Simulation summary

With DFT-r2SCAN, we obtain for Ni2RuBe2 (space group I4/mmm) a calculated band gap of 0.00 eV.

Calculations on Rb2CuAuSe2 (space group P2/m) with DFT-HSE06 yield a calculated band gap of 2.22 eV.

Calculations on tetragonal In2Mg2Pd (space group I4/mmm) with r2SCAN+rVV10 yield a width of the hyperbolic range of photon energy of 0.00 eV, a chroma C* of 3, a lightness L* of 94, a redness a* of -2, a yellowness b* of 3 and a least plasma energy over polarisations of 5.89 eV.

With LDA, with faces that PET-OMat relaxed and DFT didn't, we obtain for monoclinic O5PSb (space group C2/c) a formation energy of a 5 nm particle, from slabs that a learned potential alone relaxed of -1.992 eV per atom.

With DFT-r2SCAN, we obtain for Rh5CdZnIn37 (space group P4) a formation energy of -0.16 eV/atom.

Calculations on tetragonal OsPtSn2Ta2 (space group I-42d) with r2SCAN+rVV10 yield a formation energy of -0.43 eV/atom.

Calculations on cubic BaCl2 (space group Fm-3m) (using the SrCl2 cell parameters) with DFT-HSE06 yield a calculated smallest direct gap of 7.380 eV.

Calculations on a sheet of 3R-MoS2 (space group R3m) (1 layer) with r2SCAN+rVV10 yield a cleavage energy of 0.36 J/m2.

With derived from G0W0@r2SCAN, we obtain for monoclinic Se2Te (space group C2) (start: r²SCAN) a calculated mismatch between the G0W0 gap and 0.8 eV of 0.09 eV.

With PET-OMAD-S (machine-learned potential), we obtain for tetragonal Al2TaZr (space group P4/mmm) (remark: without LO-TO splitting) a highest zone-center phonon of 305 cm-1.

Calculations on cubic BrI3K4 (space group Pm-3m) with DFT-PBEsol yield a density of 3.093 g/cm³, a mean distance to the nearest neighbour of 3.459 Å, a lattice constant a of 6.919 Å, a mean distance from I to its 6 nearest neighbours of 3.459 Å and a mean distance from Br to its 6 nearest neighbours of 3.459 Å.

With DFT-PBEsol, we obtain for hexagonal AsCl2CsSr2 (space group P-6m2) (under +0.75% shear between [0001] and [1-100]) (remark: without LO-TO splitting) a highest zone-center phonon of 184 cm-1.

Calculations on rhombohedral Cl6S (space group R-3) with r2SCAN+rVV10 yield a calculated least direct gap of 0.68 eV.

Calculations on trigonal CdPb2Te3 (space group P-3m1) with WC yield a volume of 31.5 Å³/atom.

In experiments on Ag2GeLi (Fm-3m), the volume is 15.82 Å³/atom (diffraction). With AM05, we obtain for cubic Ag2GeLi (space group Fm-3m) a volume of 15.8 Å³/atom.

With PBEsol+DMFT, we obtain for NaMoO3 (space group Pm-3m) (u: 3.7, j: 0.29, wavelength: 1064) a free electrons' plasma energy by DMFT of 4.41 eV, a plasma edge by DMFT of 1.82 eV, a ε1 at 1064 nm by DMFT of -9.5 and a ε2 at 1064 nm by DMFT of 1.8.

With r2SCAN+U, we obtain for PbFeF7 (space group C2/c) a volume of 13.5 Å³/atom.

Calculations on O3-NaO2Sc (space group R-3m) with DFT-r2SCAN yield a calculated smallest direct gap of 5.273 eV.

Calculations on orthorhombic O9PbW3 (space group Amm2) with DFT-r2SCAN yield a volume of 14.2 Å³/atom.

With MACE-MPA-0+D3(BJ) (machine-learned potential), we obtain for β-Ge3N4 (space group P63/m) a volume of 12.5 Å³/atom.

When unstrained Ni2Ga3 (P-3m1) is measured, the volume is 13.89 Å³/atom (diffraction). With PET-OMAD-S (machine-learned potential), we obtain for Ni2Ga3 (space group P-3m1) (-1% biaxial strain in the (0001) plane) a volume of 13.3 Å³/atom.

With r2SCAN+rVV10, we obtain for orthorhombic HgO2Tl2 (space group Pnnm) a formation energy of -0.59 eV/atom.

Measurements on unstrained CdTi2 (C11b, I4/mmm) find a = 2.865 Å. With DFT-PBEsol, we obtain for tetragonal CdTi2 (space group I4/mmm) ((001) biaxial strain, ε = +0.8%) a lattice constant a of 2.839 Å, a lattice constant c of 13.21 Å, a density of 6.494 g/cm³, a mean distance to the nearest neighbour of 2.808 Å, a shortest distance from Ti to its first shell of neighbours of 2.792 Å and a longest distance from Ti to its first shell of neighbours of 3.076 Å.

Calculations on monoclinic Mo2S5Se3Ta2 (space group Pm) ((001) biaxial strain, ε = +0.5%) with PBE+D3(BJ) yield a volume of 19.1 Å³/atom.